Calculated properties

compound, space group, case, method, remark, result, observed
KAg2PS4, I-42m, -, r2SCAN with spin–orbit coupling, -, undoped Seebeck coefficient (900 K) -413 μV/K, -
La2PdCuGe2, P-6m2, +0.8% uniaxial strain along [1-100], HISS, -, volume 22.8 Å³ per atom, -
CaIr2P2, P3_221, "Si substitutional on P (Si_P), growth conditions giving the lowest defect formation energy", r2SCAN with HSE06 band edges, -, formation energy with Fermi level in mid gap 0.27 eV, -
amorphous Mg0.29Zn0.29Ga0.23Hf0.19Ox, -, -, r2SCAN+rVV10, a learned potential made the glass, harmonic heat capacity (500 K) 0.533 J/(g K); harmonic heat capacity (600 K) 0.550 J/(g K), -
Zr2TiAs2, P4/mbm, -, r²SCAN, -, colour CIELAB (L*) 73; colour CIELAB (a*) 1; colour CIELAB (b*) -1; colour CIELAB (C*) 2, -
FeCo5, C2/m, -, r²SCAN, -, states at the Fermi level 0.75 per eV per atom, -
C3H5N13O2, C2/c, -, r2SCAN+rVV10, -, mean electron effective mass 6.40 electron masses, -
cubic HfO2 (111)/K2O (111) heterojunction, -, -, r2SCAN+rVV10 with HSE06 band edges, -, valence offset (film less substrate) -4.33 eV; conduction offset (film less substrate) -2.11 eV, -
In3Al2PSb4, Cm, "(010) slab, 6.6 Å thick film", DFT-LDA, -, calculated smallest direct gap 0.576 eV, -
TiMoC2, R3m, -, r²SCAN, -, wavelength (dip in reflectance) 460 nm; reflectance (dip in reflectance) 48 %, -
Ba4Hf3O10, I4/mmm, native Ba interstitial (Ba_i), HSE, further charges may be stable, transition level above valence band (+2/+1) 4.60 eV; transition level below conduction band (+2/+1) 0.59 eV; transition level above valence band (+1/0) 4.73 eV; transition level below conduction band (+1/0) 0.46 eV, -
Ti2CrMo3, R-3m, -, HSE, -, density of states within about 0.4 eV of the Fermi level 0.432 states/eV per atom; shear modulus (Hill average) 78.52 GPa; Young's modulus (Hill average) 210.3 GPa; highest zone-centre vibration of the computed cell 376.7 cm⁻¹; energy of mixing from TiCr2 and TiMo2 in the Fd-3m structure 13.11 meV/atom; Poisson's ratio (Hill average) 0.339, -
LiBaPuO5, C2/c, -, r²SCAN, -, energy above hull 33 meV/atom; cohesive energy 5.29 eV/atom; density 6.12 g/cm³; formation energy with spin-orbit coupling -2.736 eV/atom, -
V2CoRh, P4/mmm, -, r²SCAN, -, states at the Fermi level 1.01 per eV per atom, -
K2MgH4, I4/mmm, "(001) surface, 13.4 Å film", BEEF-vdW, -, surface electron affinity 1.48 eV, -
Cs2KPuBr5, Cmc2_1, -, r2SCAN+U, -, other spins edge below the valence band top 3.89 eV; other spins edge above the conduction band bottom 0.32 eV, -
Co2NiAl5, I4mm, "(100) surface, 7.9 Å film", r²SCAN, -, mean distance to the nearest neighbour 2.432 Å; distance between the film's outermost nuclei 6.408 Å; shortest distance between two atoms 2.330 Å, -
VRhAl5, P4/mmm, -, r²SCAN, -, resistivity times mean free path along worst axis 18.0 ×10⁻¹⁶ Ω m²; spin polarisation of current -3 %, -
TiO2 (100) (P4_2/mnm) covered by GeSe (100), -, -, r2SCAN+rVV10, -, work of separation 0.272 J/m²; shortest distance across 2.83 Å; interface dipole -0.386 eV, -
elpasolite Cs2NaYbCl6, -, (001) in-plane biaxial strain of -2.4%, HSE, 4f levels left out, calculated band gap 6.80 eV, "Cs2NaYbCl6 (Fm-3m): optical gap = 4.12 eV (nanostructure, UV-vis absorption)"
Sr2AgFe2N3, C2/c, -, r²SCAN, -, bulk modulus 82 GPa, -
InPbSb, Cm, -, PET-MAD-S 1.6 (machine-learned potential), -, formation energy -0.02 eV per atom, -
Hf2Te3Se, P-3m1, -, r2SCAN+rVV10, -, interband ε2 (0.5 eV) 3.4; interband ε2 (0.75 eV) 2.5; interband ε2 (1 eV) 4.6; interband ε2 (1.25 eV) 13; interband ε2 (1.5 eV) 19; interband ε2 (2 eV) 13, -
BaPdPtAs2, I4/mmm, -, r²SCAN, -, absorption of a small sphere in water (400 to 700 nm) 22 μm²/μm³; absorption of a small sphere in water (700 to 1350 nm) 8.0 μm²/μm³, -
Sn3SbF9, Pbcm, -, HSE, -, calculated least direct gap 4.52 eV; calculated band gap with spin-orbit coupling 4.49 eV; calculated least direct gap with spin-orbit coupling 4.49 eV, -
Zr(Te1−xSx)2 (x = 0.2595), P-3m1, randomly mixed alloy, HSE, -, "gaps to the conduction edge at other points (near k = (0, 0.35, 0.33)) 0.32 eV", -
Ti5InAl4, P4/mmm, -, r²SCAN, -, density 4.61 g/cm³; energy above competing phases 6 meV/atom; cohesive energy 4.42 eV/atom; states at Fermi level 0.79 per eV per atom, -
LiCaGaN2, P2_1/c, -, r²SCAN, without LO-TO splitting, highest zone-center phonon frequency 629 cm⁻¹, -
P63/mmc Os(10-10) on F-43m GaSb(110), -, -, r2SCAN+rVV10, this method failed a lab check: work of separation, work of separation 2.47 J/m², -
α-sodium aluminate, R-3m, at 600 kelvin, r²SCAN, -, median speed (heat carriers along the worst direction) 4.0 km/s; median lifetime (heat carriers along the worst direction) 2.8 ps, -
beta-GaSe, P63/mmc, -, r2SCAN+rVV10 shifted to the HSE06 gap, -, refractive index at long wavelengths 2.67; electronic permittivity 7.12; refractive index at 589 nm 2.89; birefringence at long wavelengths 0.054; birefringence at 589 nm 0.035; onset of direct absorption at 1 per μm 2.13 eV, "electronic permittivity = 5.76 (hexagonal, along c); GaSe (phase not stated): refractive index = 2.6 (mid-infrared), size of the birefringence = 0.373 (single crystal, negative uniaxial)"
BaZn2Si2O7, Cmcm, -, an estimate of Ce³⁺'s light (r2SCAN+U ΔSCF and a learned potential's force constants), -, estimated Stokes shift of Ce³⁺ 0.41 eV; estimated width of each of Ce³⁺'s two emission bands at 300 K 252 meV, -